Calculated properties

formula & symmetry & system & method & remark & computed bandgap energy [eV] & lab value \\
\hline
Li4Ba3P4 & Immm & - & hybrid DFT (HSE06) & - & 1.0 & - \\
Np$_3$S$_5$ & Pnma & - & DFT (r2SCAN) & - & 0.3 & - \\
SrSi$_2$ & Pnma & - & DD-r2SCANH with spin-orbit coupling & - & 1.1 & SrSi2 (P4132): band gap 0.04 eV (infrared optical conductivity) \\
1T-ZrTe$_2$ & - & uniaxial strain ∥ [11$\bar{2}$0]: +2% & BEEF-vdW & - & 0.0 & - \\
InSnBr$_3$ & R3c & - & hybrid DFT (HSE06) & - & 3.3 & - \\
Hg$_2$Zn$_4$S$_5$Se & R3m & +1% biaxial strain parallel to (0001) & hybrid DFT (HSE06) & - & 1.6 & - \\
SrGa$_2$SnO$_6$ & R$\bar{3}$ & - & hybrid DFT (HSE06) & - & 4.9 & - \\
K$_2$Pb$_2$Te$_3$ & C2/c & - & hybrid DFT (HSE06) & - & 1.2 & - \\
Sr$_3$As$_4$ & Fdd2 & - & hybrid DFT (HSE06) & - & 1.2 & - \\
DyHg & Pm$\bar{3}$m & - & DFT (r2SCAN) & 4f levels left out & 0.0 & - \\
NaBC$_4$N$_4$ & Fd$\bar{3}$m & - & hybrid DFT (HSE06) & - & 8.3 & - \\
SbP & P$\bar{1}$ & - & HISS+SOC & - & 0.0 & - \\
PbCdSn$_2$Se$_4$ & P2/m & uniaxial strain ∥ [100]: -0.75% & DFT-LDA & - & 0.0 & - \\
Ca$_2$NiH$_6$ & Fm$\bar{3}$m & - & hybrid DFT (HSE06) & - & 1.2 & - \\
LaCo$_2$GeB & I4mm & - & hybrid DFT (HSE06) & - & 0.0 & - \\
spinel MgCr$_2$O$_4$ & - & - & GW (G0W0 from r2SCAN) & - & 4.2 & MgCr2O4 (Fd-3m): optical gap 1.95 eV (nanostructure, diffuse reflectance) \\